Computed values

Crystal, Space group, Case, Functional, Remark, Result, experiment
Ga2Te5, I4/m, +2% uniaxial strain along [100], HSE06 hybrid DFT, -, theoretical band gap 1.7 eV, "Ga2Te5 (I4/m): smallest direct gap 1.36 eV (film, optical absorption corrected for scattering)"
PaPb₃Li₂S₆, "C2/m, #12", -, r2SCAN meta-GGA, -, mean Bader charge on lithium atoms 0.92 e; mean Bader charge on lead atoms 1.07 e; mean Bader charge on protactinium atoms 2.21 e; mean Bader charge on sulfur atoms -1.21 e, -
Sn₂CrHf₆, "P6̄2m, #189", -, r2SCAN meta-GGA, -, shear modulus of elasticity 35.2 GPa; Young's modulus of elasticity 95.7 GPa; Poisson's ratio 0.36; ρ_calc 11.8 g/cm^3; hydrostatic bulk modulus 110 GPa; A_U 12, -
TlCrMo2O8, Pnma, -, r2SCAN+U, -, nearest-neighbour bond length d(Mo–O) 1.72 angstrom; nearest-neighbour bond length d(Cr–O) 1.94 angstrom; nearest-neighbour bond length d(Tl–O) 2.69 angstrom, -
bcc Cs (111) on a corundum-type Cr₂O₃ (0001) substrate, -, -, r2SCAN+rVV10, -, shortest film–substrate distance 2.73 angstrom; interface dipole potential -0.48 eV, -
CuHf₂Si₄, "Cmcm, #63", -, r2SCAN meta-GGA, -, phonon-limited resistivity at 300 K along the most conductive direction (r2SCAN) 16.65 uOhm cm, -
AuAg₂GeTe₄, "I4̄2m, #121", -, r2SCAN+rVV10, -, average Bader volume per Ag atom 24.6 Å^3; average Bader volume per Au atom 28.8 Å^3; average Bader volume per Ge atom 21.3 Å^3; average Bader volume per Te atom 35.6 Å^3, -
Pd₅YCa₄, "P4/mmm, #123", -, r2SCAN meta-GGA, "metallic, and in good metals electrons carry most of the heat", bulk/shear modulus ratio 2.35; longitudinal elastic wave velocity (v_l) 4.09 km s⁻¹; transverse speed of sound 2.13 km s⁻¹; average sound velocity 2.39 km s⁻¹; Debye temperature T_D 255 K; minimum lattice thermal conductivity κ_min 0.60 W/mK, -
AlHf₂(110) surface, "I4/mcm, #140", terminated by 2 Hf over Hf, r2SCAN meta-GGA, -, E_vac − E_F 3.5 eV, -
AlTi₂C MAX phase, -, +3% (101̄0) biaxial strain, r2SCAN meta-GGA, -, electronic density of states near the Fermi level (within about 0.2 eV) 0.334 states/eV per atom; strain energy per atom 25.37 meV per atom; mean in-plane stress σ_∥ (positive = tensile) 9.180 GPa, -
TiZrHfSe₆, "P312, #149", -, r2SCAN+rVV10, -, formation energy per atom -1.5 eV per atom, -
Ag3Sc3HfS8, C2/m, -, r2SCAN meta-GGA, -, bulk/shear modulus ratio 2.34; longitudinal elastic wave velocity (v_l) 3.49 km s⁻¹; transverse speed of sound 1.82 km s⁻¹; average sound velocity 2.04 km s⁻¹; Debye temperature T_D 219 K; minimum lattice thermal conductivity κ_min 0.52 W/mK, -
TiZrCa₂Si₂O₁₀, "P1̄, #2", -, r2SCAN meta-GGA, -, energy above the convex hull 10 meV per atom; E_coh per atom 6.64 eV per atom; ρ_calc 3.73 g/cm^3, -
TlKO, "C2/m, #12", uniaxial strain ε = -0.8% along [100], GW (G₀W₀@HSE06), -, theoretical band gap 2.4 eV, -
AlPSe₂S₂, "P222, #16", -, r2SCAN and r2SCAN+rVV10, -, ε(0) 5, -
NpO₂F₂, "R3̄m, #166", "free-standing 2D crystal, 2L", rev-vdW-DF2, -, cleavage energy E_cl 0.2 J m-2, -